Simulation summary

InB3P4 (I-42m)
functional: DFT-PBEsol
mean electron mass: 0.28 electron masses

h-GaTe
functional: DFT-HSE06
theoretical least direct gap: 1.50 eV
observed: GaTe (P63/mmc): smallest direct gap = 1.45 eV (film, optical transmission)

LiIO3 (P63)
functional: SevenNet-0 (machine-learned potential)
energy of formation: -1.04 eV per atom
observed: formation enthalpy = -120.31 kcal/mol (298 K)

ordered Si0.5Ge0.25Sn0.25 (P-4m2), under biaxial strain of -1.5% in the (001) plane
functional: DFT-PBEsol
elastic constant C44: 55.90 GPa
energy relative to the unstrained cell: 4.266 meV/atom
mean in-plane stress, positive in tension: -1.971 GPa
Poisson's ratio (Hill average): 0.246
longitudinal speed of sound in a polycrystal: 5.615 km/s
transverse speed of sound in a polycrystal: 3.257 km/s

tetradymite-type Bi2Se2Te, sheet, layer count 3
functional: PBE+D3(BJ)
cleavage energy: 0.43 J/m²

Na2Te (Fm-3m), -2.4% biaxial strain in the (001) plane
functional: DFT-PBE
mean electron mass: 0.22 electron masses

L10 PtNi (P4/mmm), (110) facet, 3.8 Å thick
functional: DFT-PBE
work function: 5.12 eV

Sr2ZnN2 (I4/mmm), under biaxial strain of +1.5% in the (001) plane
functional: RPBE
mean electron mass: 0.35 electron masses

CdI2, sheet, untwisted bilayer, I over a subsurface I site of the other layer
functional: PBE+D3(BJ)
binding energy of the two layers: 0.214 J/m²

BaTb2CoO5 (Immm)
functional: r2SCAN, Reuss's bound at 300 K
Reuss bulk modulus at 300 K by r2SCAN: 137.3 GPa

Ti2CSb (P63/mmc)
functional: DFT-PBEsol
volume: 14.5 Å³ per atom

LaHg2 (P6/mmm)
functional: DFT-PBE
density: 11.08 g/cm³
energy above competing phases: -36 meV/atom
cohesive energy: 2.03 eV/atom
states at Fermi level: 0.79 per eV per atom